First-principles data

DFT-HSE06 predicts that SrPtV$_{2}$O$_{8}$ (P$\bar{3}$m1) has a theoretical minimum direct band gap of 3.58 eV, a theoretical band gap with SOC of 3.38 eV and a theoretical direct band gap with SOC of 3.51 eV.
DFT-HSE06 predicts that Co$_{2}$As$_{2}$O$_{7}$ (P1) has a theoretical minimum direct band gap of 3.76 eV.
DFT-HSE06 gives Fe3Cr12S20 (P-1) a theoretical minimum direct band gap of 0.50 eV.
DFT-HSE06 predicts that K4As2Se5 (P21/c) has a theoretical minimum direct band gap of 2.08 eV and a theoretical band gap with SOC of 2.05 eV.
DFT-HSE06 gives RbKPb$_{2}$As$_{2}$ (P3m1) a theoretical minimum direct band gap of 0.85 eV, a theoretical band gap with SOC of 0.41 eV and a theoretical direct band gap with SOC of 0.49 eV.
DFT-HSE06 predicts that BaSc2Ge3O10 (P21/m) has a theoretical minimum direct band gap of 5.69 eV and a theoretical band gap with SOC of 5.67 eV.
DFT-HSE06 predicts that thenardite (Na$_{2}$SO$_{4}$) (Fddd) has a theoretical minimum direct band gap of 7.13 eV and a theoretical band gap with SOC of 7.11 eV.
DFT-HSE06 predicts that BiNiF$_{5}$ (C2/c) has a theoretical minimum direct band gap of 5.50 eV and a theoretical band gap with SOC of 4.92 eV.
DFT-HSE06 gives TlAg2RuCl8 (P2/m) a theoretical minimum direct band gap of 1.18 eV.
GW (G0W0 from r²SCAN) predicts that HfZrO$_{4}$ (Cmmm) has a theoretical minimum direct band gap of 5.84 eV, a Z(VBM) of 0.77, a CBM quasiparticle weight Z of 0.81, a theoretical band gap with SOC of 5.84 eV and a theoretical direct band gap with SOC of 5.84 eV.
DFT-HSE06 gives Cu$_{3}$AsSe$_{2}$S$_{2}$ (Fmm2) a theoretical minimum direct band gap of 0.28 eV, a theoretical band gap with SOC of 0.09 eV and a theoretical direct band gap with SOC of 0.26 eV.
DFT-HSE06 predicts that NaCeBrCl$_{4}$ (C2/m) has a theoretical minimum direct band gap of 2.63 eV, a theoretical band gap with SOC of 2.45 eV and a theoretical direct band gap with SOC of 2.45 eV.
DFT-HSE06 predicts that Ag$_{3}$ScF$_{6}$ (P6$_{3}$22) has a theoretical minimum direct band gap of 3.68 eV, a theoretical band gap with SOC of 3.51 eV and a theoretical direct band gap with SOC of 3.53 eV.
DFT-HSE06 gives ScAlF$_{6}$ (Fm$\bar{3}$m) a theoretical minimum direct band gap of 9.22 eV and a theoretical band gap with SOC of 9.20 eV.
Experiment gives BiTaO4 (P-1) a band gap of 3.06 eV (powder, UV-vis diffuse reflectance). PBE0 predicts that orthorhombic BiTaO$_{4}$ has a theoretical minimum direct band gap of 5.30 eV.
DFT-HSE06 predicts that Ce$_{3}$Ti$_{2}$N$_{6}$ (I4/mmm) has a theoretical minimum direct band gap of 1.28 eV.
DFT-r2SCAN predicts that Na$_{2}$TiV$_{2}$Se$_{6}$ (P$\bar{1}$) has a theoretical minimum direct band gap of 0.18 eV.
DFT-HSE06 gives MoB$_{2}$O$_{6}$ (C2) a theoretical minimum direct band gap of 5.92 eV, a theoretical band gap with SOC of 5.85 eV, a D$_{calc}$ of 2.81 g/cm^3 and a formation energy with respect to competing phases of 42 meV/atom.
DFT-HSE06 predicts that ZnNiF6 (R-3) has a theoretical minimum direct band gap of 3.69 eV.
r²SCAN+U predicts that NaCaMoF$_{6}$ (P$\bar{3}$1c) has a theoretical minimum direct band gap of 4.80 eV.
DFT-HSE06 gives AgCu$_{2}$SbSe$_{4}$ (I$\bar{4}$2m) a theoretical minimum direct band gap of 0.29 eV and a theoretical band gap with SOC of 0.22 eV.
r²SCAN+rVV10 gives C$_{7}$H$_{8}$N$_{2}$O$_{8}$ (P$\bar{1}$) a theoretical minimum direct band gap of 2.82 eV.
DFT-HSE06 predicts that TlV4O8 (Cm) has a theoretical minimum direct band gap of 1.66 eV, a D$_{calc}$ of 6.04 g/cm^3 and a formation energy with respect to competing phases of 25 meV/atom.
DFT-r2SCAN gives MgWTe3O12 (P2) a theoretical minimum direct band gap of 2.03 eV and a theoretical band gap with SOC of 1.65 eV.
Experiment gives Y2SiO4Se (Pbcm) a density of 5.187 g/cm³ (orthorhombic, calculated from X-ray cell). DFT-HSE06 gives Y$_{2}$SiO$_{4}$Se (Pbcm) a theoretical minimum direct band gap of 3.63 eV, a theoretical band gap with SOC of 3.57 eV, a D$_{calc}$ of 5.16 g/cm^3 and a formation energy with respect to competing phases of 8 meV/atom.
DFT-HSE06 predicts that SiP$_{6}$SeCl$_{2}$ (P2$_{1}$/c) has a theoretical minimum direct band gap of 0.91 eV and a theoretical band gap with SOC of 0.91 eV.
r²SCAN+rVV10 predicts that C$_{10}$H$_{6}$BrN$_{3}$S (P$\bar{1}$) has a theoretical minimum direct band gap of 2.57 eV.
DFT-HSE06 predicts that Mg3NiCl8 (R-3m) has a theoretical minimum direct band gap of 4.51 eV.
DFT-HSE06 gives CsCdAuSe$_{2}$ (Cmme) a theoretical minimum direct band gap of 3.08 eV, a theoretical band gap with SOC of 2.69 eV and a theoretical direct band gap with SOC of 2.94 eV.
DFT-HSE06 gives Gd$_{4}$OsBr$_{4}$ (C2/c) a theoretical minimum direct band gap of 0.82 eV and a theoretical band gap with SOC of 0.78 eV.
BEEF-vdW predicts that GaCl$_{3}$ (C2/m) has a theoretical minimum direct band gap of 4.06 eV.
DFT-HSE06 predicts that Ba$_{3}$Ti$_{3}$O$_{6}$(BO$_{3}$)$_{2}$ (P$\bar{6}$2m) has a theoretical minimum direct band gap of 4.15 eV.